DFT results

CdPb3Se2Te2 [R3m, #160] | mBEEF | calculated smallest direct gap: 0.971 eV
Ga2AlAs3 [P3m1, #156] | AK13 | calculated smallest direct gap: 1.680 eV
IrSbTe [P2_1/c, #14] | HSEsol | calculated smallest direct gap: 0.998 eV
Cd2Zn3S2Se3 [R3m, #160], biaxial ε∥ = +2%, (11-20) plane | DFT-PBEsol | calculated smallest direct gap: 0.472 eV
Li2TlCl3, film with its surfaces parallel to the (010) planes, ~8 Å thick, indexed on the ordered crystal's axes | optB88-vdW | calculated smallest direct gap: 3.306 eV
Cs3F2Cl [P-3m1, #164] | DFT-PBEsol | calculated smallest direct gap: 4.972 eV
CsNa2Bi [Pmmn, #59], at 1.5 GPa | DFT-r2SCAN | calculated smallest direct gap: 0.917 eV
ordered Sr0.75Ca0.25Se [Pm-3m, #221], sheared by +1.12% between the [110] and [001] axes | AM05 | calculated smallest direct gap: 2.047 eV
TiSi3C4 [P3m1, #156], +2.4% uniaxial deformation along [0001] | DFT-r2SCAN | calculated smallest direct gap: 1.505 eV
BaZrF6 [Fm-3m, #225] | DFT-HSE06 | calculated smallest direct gap: 9.183 eV
InAl5P2As4 [P3m1, #156], at 1.5 GPa | DD-RSH-CAM | calculated smallest direct gap: 1.986 eV
TeP2O6F2 [P-3, #147], biaxial ε∥ = -0.5%, (0001) plane | r2SCANh | calculated smallest direct gap: 5.076 eV
zinc-blende BN, biaxial ε∥ = +2.4%, (110) plane | DD-r2SCANH | calculated smallest direct gap: 10.68 eV [lab value: BN (hexagonal (layered), P63/mmc): smallest direct gap = 6.42 eV (film, 300 K, photocurrent excitation spectroscopy)]
Ag2ZnSiS4 [I-4], -1.5% biaxial strain in the (001) plane | AM05 | calculated smallest direct gap: 1.999 eV [lab value: unstrained Ag2ZnSiS4 (Pc): optical gap = 3.28 eV]
Mg3Ge2ZnO6 [Pm] | DFT-HSE06 | calculated smallest direct gap: 3.442 eV | hole mass (harmonic mean over directions): 2.296 m_e
YSeF [P6_3/mmc, #194], same cell size and shape as YSF | r2SCANh | calculated smallest direct gap: 3.933 eV